Computed values

K$_3$Sb (potassium antimonide) (P6$_3$/mmc) by PBEsol -> wavenumber of the lowest-lying optical phonon at the Brillouin zone centre (negative if imaginary) 37.03 cm^-1, α$_V$/3 (300 K) 30.04 ppm/K, in-plane (⊥ c) coefficient of linear thermal expansion at 300 K 31.11 ppm/K, c-axis coefficient of thermal expansion (CTE) at 300 K 27.88 ppm/K, Grüneisen coefficient at a temperature of 300 K 1.202, constant-pressure heat capacity at 300 K 101.44 J/(mol K)
Au$_2$Sc (I4/mmm) by PBEsol -> wavenumber of the lowest-lying optical phonon at the Brillouin zone centre (negative if imaginary) 98.17 cm^-1, α$_V$/3 (300 K) 11.79 ppm/K, in-plane (⊥ c) coefficient of linear thermal expansion at 300 K 11.62 ppm/K, c-axis coefficient of thermal expansion (CTE) at 300 K 12.15 ppm/K, Grüneisen coefficient at a temperature of 300 K 2.175, constant-pressure heat capacity at 300 K 74.19 J/(mol K)
AlB2-type HfB2 (P6/mmm) by PBEsol -> wavenumber of the lowest-lying optical phonon at the Brillouin zone centre (negative if imaginary) 452.0 cm^-1, α$_V$/3 (300 K) 4.696 ppm/K, in-plane (⊥ c) coefficient of linear thermal expansion at 300 K 3.964 ppm/K, c-axis coefficient of thermal expansion (CTE) at 300 K 6.160 ppm/K, Grüneisen coefficient at a temperature of 300 K 1.368, constant-pressure heat capacity at 300 K 48.30 J/(mol K) [expt.: linear thermal expansion coefficient 5.5 10⁻⁶/K (ceramic, mean up to the given temperature), linear thermal expansion coefficient 6.39 10⁻⁶/K (polycrystal, in the basal plane, 298 to 1023 K, high-temperature X-ray diffraction), linear thermal expansion coefficient 6 10⁻⁶/K (along c, 300 K, high-temperature X-ray powder diffraction), heat capacity 50.1 J/(mol K)]
CaCN$_2$ (calcium cyanamide) (R$\bar{3}$m) by PBEsol -> wavenumber of the lowest-lying optical phonon at the Brillouin zone centre (negative if imaginary) 249.2 cm^-1, in-plane (⊥ c) coefficient of linear thermal expansion at 300 K 13.51 ppm/K, constant-pressure heat capacity at 300 K 68.92 J/(mol K), entropy at 298.15 K 71.56 J/(mol K) [expt.: heat capacity 83.24 J/(mol K) (298.15 K), standard entropy 81.6 J/(mol K) (F5_1, 298 K)]
ZnMgSSe (R3m) by PET-OMAD-S (machine-learned potential) -> wavenumber of the lowest-lying optical phonon at the Brillouin zone centre (negative if imaginary) 54.44 cm^-1, α$_V$/3 (300 K) 7.263 ppm/K, Grüneisen coefficient at a temperature of 300 K 0.740, constant-pressure heat capacity at 300 K 91.76 J/(mol K), entropy at 298.15 K 126.40 J/(mol K)
argutite (germanium dioxide) (GeO2) by PET-OMAD-S (machine-learned potential) -> wavenumber of the lowest-lying optical phonon at the Brillouin zone centre (negative if imaginary) 125.3 cm^-1, α$_V$/3 (300 K) 5.369 ppm/K, in-plane (⊥ c) coefficient of linear thermal expansion at 300 K 6.975 ppm/K, c-axis coefficient of thermal expansion (CTE) at 300 K 2.156 ppm/K, Grüneisen coefficient at a temperature of 300 K 1.162, constant-pressure heat capacity at 300 K 52.50 J/(mol K) [expt.: linear thermal expansion coefficient 4.51 10⁻⁶/K (tetragonal, 300 K, directional average), linear thermal expansion coefficient 6.1 10⁻⁶/K (rutile, in the basal plane, 298 K), linear thermal expansion coefficient 1.7 10⁻⁶/K (rutile, along c, 298 K), Grüneisen parameter 1.166 (rutile, 293 K, thermal, from Hill average bulk modulus, ultrasonic pulse), heat capacity 50.166 J/(mol K) (crII, 298.15 K)]
CSi$_7$ (P3m1) by PET-OMAD-S (machine-learned potential) -> wavenumber of the lowest-lying optical phonon at the Brillouin zone centre (negative if imaginary) 79.57 cm^-1, constant-pressure heat capacity at 300 K 154.24 J/(mol K)
AgGaTe$_2$ (silver gallium telluride) (I$\bar{4}$2d) by PBEsol -> wavenumber of the lowest-lying optical phonon at the Brillouin zone centre (negative if imaginary) 31.57 cm^-1, α$_V$/3 (300 K) 6.536 ppm/K, Grüneisen coefficient at a temperature of 300 K 0.717, constant-pressure heat capacity at 300 K 96.96 J/(mol K), entropy at 298.15 K 177.36 J/(mol K) [expt.: linear thermal expansion coefficient 9.12 10⁻⁶/K (chalcopyrite, 301 K, average over axes, X-ray powder diffraction), standard entropy 186.8 J/(mol K) (298 K, EMF)]